Calculated properties

trigonal Hf$_3$TiAs$_2$P$_2$ [P3m1] | DFT (r2SCAN) | formation energy: -1.32 eV per atom
Sc4GaAl3 [R-3m] | DFT (r2SCAN) | formation energy: -0.51 eV per atom
KMoF6 [Immm] | r2SCAN+U | formation energy: -2.83 eV per atom [observed: KMoF6 (P-4c2): formation enthalpy = -2075 kJ/mol (298 K, alkaline hypochlorite hydrolysis calorimetry)]
hexagonal titanium silicon carbide [P6$_3$/mmc] | HSE06+D3 | formation energy: -1.02 eV per atom
ScRhZn2 [I4/mmm] | DFT (r2SCAN) | formation energy: -0.62 eV per atom
BaLaAgSi3 [Fmmm] | DFT (r2SCAN) | formation energy: -0.60 eV per atom
BaSbO3 [C2/m] | DFT (PBEsol) | formation energy: -2.16 eV per atom
tetragonal Na$_2$HgSiS$_4$ [I$\bar{4}$2m] | MS2 | formation energy: -0.82 eV per atom
CErGaRu<sub>2</sub> [Cmcm] | DFT (PBEsol) | formation energy: -0.36 eV per atom
orthorhombic EuZnGeS$_4$ [Fddd] | PBE+D3 | formation energy: -1.01 eV per atom
orthorhombic BiCuTiO$_4$ [Cmme] | r2SCAN+rVV10 | formation energy: -1.94 eV per atom
monoclinic Ag$_6$TeS$_2$ [C2/m] | r2SCAN+rVV10 | formation energy: 0.03 eV per atom
YGaAl2N4 [C2/m] | SevenNet-0 (machine-learned potential) | formation energy: -0.97 eV per atom
hexagonal Mg$_2$PtAl [P6$_3$/mmc] | PET-OMat-S (machine-learned potential) | formation energy: -0.71 eV per atom
Ba2ScBiPb2O9 [Cmmm] | hybrid DFT (HSE06) | formation energy: -1.84 eV per atom
monoclinic BaSr$_3$Li$_4$Sb$_4$ [C2/m] | PET-OMat-S (machine-learned potential) | formation energy: -0.94 eV per atom
orthorhombic La$_3$BiO$_4$Se$_3$ [Amm2] | DFT (r2SCAN) | formation energy: -2.56 eV per atom
hexagonal Ca$_6$NiSb$_2$ [P$\bar{6}$2m] | r2SCAN+rVV10 | formation energy: -0.66 eV per atom
tetragonal Pt$_3$In [I4/mmm] | DFT-LDA | formation energy: -0.29 eV per atom
tetragonal Ir$_2$MnAl [P4/mmm] | DFT (r2SCAN) | formation energy: -0.74 eV per atom
orthorhombic Rb$_3$InAs$_2$ [Ibam] | r2SCAN+rVV10 | formation energy: -0.59 eV per atom
AgBi2TaTe2O10 [P-1] | hybrid DFT (HSE06) | formation energy: -1.31 eV per atom
tetragonal Mo$_2$O(PO$_4$) [I4$_1$/amd] | r2SCAN+U | formation energy: -1.98 eV per atom
Cr5P3 [P63/mcm] | DFT (r2SCAN) | formation energy: -0.34 eV per atom